SiNi3 (L1_2, Pm-3m, Z = 1) | experimental | volume of the conventional unit cell 43 Å³
RhTe (NiAs type, P63/mmc, 4 atoms per cell, X-ray diffraction) | experimental | volume of the conventional unit cell 78 Å³
Ba2GdNbO6 (tetragonal, I4/m, Z = 2) | experimental | volume of the conventional unit cell 306 Å³
MgTe (wurtzite, P63mc, Z = 2, 300 K) | experimental | volume of the conventional unit cell 132 Å³
HfRe2 (C14, P63/mmc, Z = 4) | experimental | volume of the conventional unit cell 206 Å³
Rb2Gd4Cu4S9 (C2/m, Z = 2, diffraction) | experimental | volume of the conventional unit cell 840 Å³
BaTl2Hg2 (P42/mnm, Z = 4, 293 K, diffraction) | experimental | volume of the conventional unit cell 579 Å³
CO2 (cubic, molecular centres on fcc lattice, Pa-3, 12 atoms per cell) | experimental | volume of the conventional unit cell 172 Å³
FeSiNi2 (Fm-3m, Z = 4, X-ray diffraction) | experimental | volume of the conventional unit cell 172 Å³
Cs2GeF6 (I1_1, Fm-3m, Z = 4) | experimental | volume of the conventional unit cell 734 Å³
C16H12Br2CuN8 (P-1, 39 atoms per cell, 293 K, diffraction) | experimental | volume of the conventional unit cell 457 Å³
YbSe (Fm-3m, 8 atoms per cell) | experimental | volume of the conventional unit cell 209 Å³